Computed values

Task: estimate the DFT-r2SCAN result for Ir5Mg2SiB2 (P4/mbm).
Answer: mean atomic volume 12.6 Å³ per atom
As measured, it has a volume of 12.56 Å³/atom (diffraction).

Task: estimate the DFT-r2SCAN result for In2Au3Ca (P6/mmm).
Answer: interband ε2 at 0.5 eV 68, interband ε2 at 0.75 eV 81, interband ε2 at 1 eV 33, interband ε2 at 1.25 eV 17, interband ε2 at 1.5 eV 15 and interband ε2 at 2 eV 13

Q: What does rev-vdW-DF2 give for SnC (Imm2)?
A: The D_calc is 6.751 g cm⁻³, the average nearest-neighbor distance ⟨dNN⟩ is 2.136 Å, the a is 3.455 Å, the b-axis lattice constant is 10.68 Å, the lattice parameter c is 6.973 Å and the average distance from the Sn site to the atoms in its nearest-neighbour shell is 2.250 Å.

Q: What does DFT-PBEsol give for Zn4Cd4Se7Te (P3m1)?
A: The formation energy from the elements is -0.55 eV/atom.

Q: What does DFT-r2SCAN give for YRhCuGe2 (I-4m2)?
A: The worst-axis ρ0λ is 14.0 ×10⁻¹⁶ Ω m².

Q: What does r2SCAN+rVV10 shifted to the HSE06 gap give for cesium astatide (CsAt) (Pm-3m)?
A: The lowest photon energy with direct absorption coefficient α_dir ≥ 10 μm⁻¹ is 4.64 eV, the direct-transition absorption coefficient α(589 nm) is 0.00 per μm and the photovoltaic efficiency limit of a 0.5 μm film from direct optical transitions is 0.0 %.

Task: estimate the r2SCAN+rVV10 with HSE06 band edges result for an InBO3(10-14)/TeO2(100) junction.
Answer: VBO (InBO3 relative to TeO2) -0.802 eV and CBO (InBO3 relative to TeO2) -0.168 eV

Task: estimate the r2SCAN+rVV10 with HSE06 band edges result for 1L-BiOCl/1L-SnS2 (remark: this method failed a lab check: barrier for holes).
Answer: VBO (SnS2 relative to BiOCl) 0.801 eV

Task: estimate the r2SCAN+U shifted to the HSE06 gap result for Th3Ce2O9 (I-4m2).
Answer: ordinary index no at 589 nm (E ⊥ c) 2.33 and index of refraction for c-polarized light (589 nm) 2.32

Task: estimate the DFT-r2SCAN result for wurtzite-derived Mg2SbN3 (calculated at 600 K).
Answer: third- to second-order force ratio F3/F2 in percent at classical thermal displacements 22, percentage share of four-phonon interactions in the scattering of heat-conducting phonons 6 and percentage of lattice thermal conductivity from wave-like tunnelling 1

Task: estimate the DFT-PBEsol result for B20 ruthenium monosilicide (under uniaxial strain of -3% in the [001] direction) (remark: doubtful: the gap is so narrow that the bands may be crossed or inverted).
Answer: theoretical energy band gap 0.04 eV
In the lab, unstrained RuSi (P213) shows a band gap of 0.26 eV (electrical transport).

Task: estimate the DFT-r2SCAN result for Au6AgMn (Amm2).
Answer: electric field gradient (EFG) Vzz at manganese nuclei 1.48 ×10²¹ V/m², EFG asymmetry parameter η at the Mn site 0.64, modulus of the manganese nuclear quadrupole coupling e²Qq/h 11.8 MHz, highest Mn NQR frequency 3.32 MHz, electric field gradient (EFG) Vzz at silver nuclei 4.51 ×10²¹ V/m² and EFG asymmetry parameter η at the Ag site 0.03

Q: What does DFT-r2SCAN give for NbSr5N5 (Pbcm) (calculated at 600 K)?
A: The lattice thermal conductivity along the a axis is 1.4 W m⁻¹ K⁻¹, the κ_lat (b axis) is 1.5 W m⁻¹ K⁻¹ and the lattice thermal conductivity along the c axis is 1.7 W m⁻¹ K⁻¹.

Q: What does DFT-r2SCAN give for Ni6Ca2BP (R-3m)?
A: The lightness in the CIE L*a*b* color space is 78, the CIELAB a* (+ red, − green) is -1, the CIELAB b* is 6 and the chroma in the CIE L*a*b* colour space is 6.

Q: What does PBE0 give for RbAuCl4 (C2/c)?
A: The formation energy from the elements is -1.02 eV/atom.
Experimentally, RbAuCl4 (C2/c) has a formation enthalpy of -614 kJ/mol, or -1.06 eV/atom (isoperibol solution calorimetry).

Q: What does DFT-r2SCAN give for Sr3GeO5 (P4/ncc)?
A: The mean Bader effective charge QB of Sr is 1.60 e, the mean Bader effective charge QB of Ge is 2.37 e and the mean Bader effective charge QB of O is -1.43 e.

Task: estimate the DFT-r2SCAN result for FrReF8 (P4/nmm).
Answer: distance to the convex hull 0.0 meV per atom, D_calc 5.62 g cm⁻³ and spin-orbit-corrected formation energy per atom -2.465 eV/atom

Task: estimate the DFT-r2SCAN result for CuIrZrMg (F-43m).
Answer: second-order elastic constant C11 179 GPa, second-order elastic constant C12 130 GPa and second-order elastic constant C44 72.4 GPa

Task: estimate the r2SCAN+rVV10 result for Rh(100) on an AlInAs2(001) [zincblende (100)] substrate (remark: this method failed a lab check: work of separation).
Answer: work of separation 2.78 J m⁻²

Q: What does DFT-r2SCAN give for Zn3Rh2Sr2 (C2/m)?
A: The mean Bader effective charge QB of Sr is 1.29 e, the mean Bader effective charge QB of Rh is -1.14 e and the mean Bader effective charge QB of Zn is -0.10 e.

Q: What does DFT-r2SCAN give for RuHf3Ba4O12 (P4/mmm)?
A: The magnetic moment is 0.11 Bohr magnetons per atom.

Task: estimate the r2SCAN+SOC result for InSe3 (P1) (remark: The undoped crystal's own electrons and holes change the coefficient by 10 μV/K or more up to 10¹⁹ per cm³ at 900 K, and the second set's often at heavier doping and lower temperature too. Those values, of which some even have their sign reversed, hang on the gap, and on giving electrons and holes the same relaxation time. r2SCAN usually makes a gap too narrow. HSE06 gives these bands a gap of 1.38 eV).
Answer: intrinsic carrier density at 600 K 1.9e+16 cm⁻³ and intrinsic carrier density at 900 K 6.5e+17 cm⁻³

Task: estimate the DFT-r2SCAN result for the 99Ru Mössbauer spectrum of Pt3Rh2Ru (P2_1/m).
Answer: isomer shift at Ru nuclei with respect to a metallic Ru absorber -0.26 mm/s, Ru quadrupole coupling constant 0.16 mm/s, electric field gradient (EFG) Vzz at ruthenium nuclei 2.06 ×10²¹ V/m² and EFG asymmetry parameter η at the Ru site 0.41

Task: estimate the DFT-PBEsol result for Ge7Si3C6 (Cm).
Answer: formation energy from the elements 0.54 eV/atom

Q: What does r2SCAN+rVV10 give for ordered MnSe1.5S0.5 (Pm) (calculated at 600 K) (remark: metallic, and in good metals electrons carry most of the heat; the lattice part leaves out scattering by electrons, so may be too high)?
A: The grain-interior phonon thermal conductivity parallel to a at 100 nm grain size is 7.2 W m⁻¹ K⁻¹, the κL ∥ b (within one 100 nm grain) is 8.7 W m⁻¹ K⁻¹ and the lattice thermal conductivity κL of an individual 100 nm crystallite along the c axis is 0.64 W m⁻¹ K⁻¹.

Task: estimate the r2SCAN+rVV10 result for C6H12N6O10Zn (P-1).
Answer: modulus of rigidity 13.3 GPa, Young's modulus E 33.9 GPa, Poisson's ratio 0.28, D_calc 2.07 g cm⁻³, bulk modulus B 20.0 GPa and universal anisotropy 3.7

Task: estimate the DFT-HSE06 result for α-strontium metatantalate (using the r²SCAN-relaxed structure).
Answer: theoretical energy band gap 4.86 eV
As measured, it has a band gap of 4.4 eV (orthorhombic).

Q: What does r2SCAN+rVV10 give for C14H20CuN4O12Zn (P-1)?
A: The 3d-projected electron count per Zn site in the occupied bands is 10, the normalized first moment of the occupied Zn 3d projected density of states about the VBM is -5.40 eV, the 2p-projected electron count per C site in the occupied bands is 2.2, the normalized first moment of the occupied C 2p projected density of states about the VBM is -6.33 eV, the 2p-projected electron count per O site in the occupied bands is 4.7 and the normalized first moment of the occupied O 2p projected density of states about the VBM is -4.91 eV.

Q: What does rev-vdW-DF2 give for a (001) slab of InPt3Rh (~8 Å slab cut parallel to {110} of the tetragonal parent structure, with Ga occupying the outermost In sites)?
A: The work function is 5.46 eV.

Task: estimate the DFT-r2SCAN result for CuAuZn4 (C2/m).
Answer: electric field gradient (EFG) Vzz at copper nuclei -1.90 ×10²¹ V/m², EFG asymmetry parameter η at the Cu site 0.86, modulus of the copper nuclear quadrupole coupling e²Qq/h 10.1 MHz and highest Cu NQR frequency 5.65 MHz

Task: estimate the HSE06+SOC result for conduction electrons in RhScSr3O6 (R-3c).
Answer: maximum power factor per unit relaxation time (PF/τ) at 300 K 15 ×10¹⁰ W/(m K² s), maximum power factor per unit relaxation time (PF/τ) at 600 K 21 ×10¹⁰ W/(m K² s) and maximum power factor per unit relaxation time (PF/τ) at 900 K 21 ×10¹⁰ W/(m K² s)

Q: What does r2SCAN+rVV10 give for HgAgS (C2/m)?
A: The distance to the convex hull is 24 meV per atom, the atomisation energy per atom is 2.47 eV/atom, the D_calc is 8.18 g cm⁻³ and the spin-orbit-corrected formation energy per atom is -0.140 eV/atom.